Calculated properties

Compound; Space group; System; measured; Theory; Remark; Result
anatase HfO₂; -; P = 3 GPa; -; DFT (PBEsol); -; lowest zone-center optical phonon frequency (negative if imaginary) 116.0 cm^-1
CdI₆Pb₂; No. 162; under biaxial strain of -2.25% in the (0001) plane; -; PET-OMAD-S+D3(BJ) (machine-learned potential); -; lowest zone-center optical phonon frequency (negative if imaginary) 14.01 cm^-1
Ga2Sb2Te5Se; Cm; -; -; HSE06+D3(BJ); -; lowest zone-center optical phonon frequency (negative if imaginary) 18.69 cm^-1
Co2NiSi3P6; C2; -2.4% biaxial strain in the (010) plane; -; DFT (PBEsol); -; lowest zone-center optical phonon frequency (negative if imaginary) 53.41 cm^-1
Au₂CdS₄Si; No. 121; -; -; DFT (PBEsol); -; lowest zone-center optical phonon frequency (negative if imaginary) -36.47 cm^-1
Au₂GeTe₃; No. 44; -; -; DFT (r2SCAN); -; lowest zone-center optical phonon frequency (negative if imaginary) 21.91 cm^-1
AgB₂Ir₂Sc; No. 65; -; -; PET-OMat-S (machine-learned potential); -; lowest zone-center optical phonon frequency (negative if imaginary) -54.79 cm^-1
CdHg₅S₂Te₄; No. 156; -; -; DFT (r2SCAN); -; lowest zone-center optical phonon frequency (negative if imaginary) 13.10 cm^-1
BaGa₂LuPd₂; No. 164; -; -; PET-MAD-S 1.6 (machine-learned potential); -; lowest zone-center optical phonon frequency (negative if imaginary) 54.36 cm^-1
Co₂KP₂; No. 139; -; -; DFT (PBEsol); -; lowest zone-center optical phonon frequency (negative if imaginary) 117.4 cm^-1
TiAg3; P63/mmc; -; -; DFT (r2SCAN); doubtful; lowest zone-center optical phonon frequency (negative if imaginary) -161.2 cm^-1
Al₃BiInP₃; No. 156; -; -; PET-MAD-S 1.6 (machine-learned potential); -; lowest zone-center optical phonon frequency (negative if imaginary) 43.31 cm^-1
KNaNb₂O₆; No. 160; -; "KNaNb2O6 (alloy, Amm2): electronic permittivity 4.8 (99% dense, 295 K, oscillator fit to infrared reflectivity and THz spectra); Na0.5K0.5NbO3 (alloy, Amm2): refractive index 2.247 (film, at 670 nm, in the basal plane, 298 K, waveguide refractometry)"; r2SCAN+D3(BJ)-ATM; -; "lowest zone-center optical phonon frequency (negative if imaginary) -53.71 cm^-1; ε_∞ (isotropic average) 4.867; directionally averaged long-wavelength refractive index 2.206; birefringence Δn (n_e − n_o) -0.088"
MgS₂Se₃Zn₄; No. 160; -; -; DFT (PBEsol); -; "lowest zone-center optical phonon frequency (negative if imaginary) 35.09 cm^-1; ε_∞ (isotropic average) 6.378; directionally averaged long-wavelength refractive index 2.526; birefringence Δn (n_e − n_o) -0.062"
C₃Mg₂; No. 12; -; -; optPBE-vdW; -; lowest zone-center optical phonon frequency (negative if imaginary) 226.4 cm^-1
Al₃As₂Bi₂Ga; No. 156; -; -; PET-MAD-S 1.6 (machine-learned potential); -; lowest zone-center optical phonon frequency (negative if imaginary) 34.92 cm^-1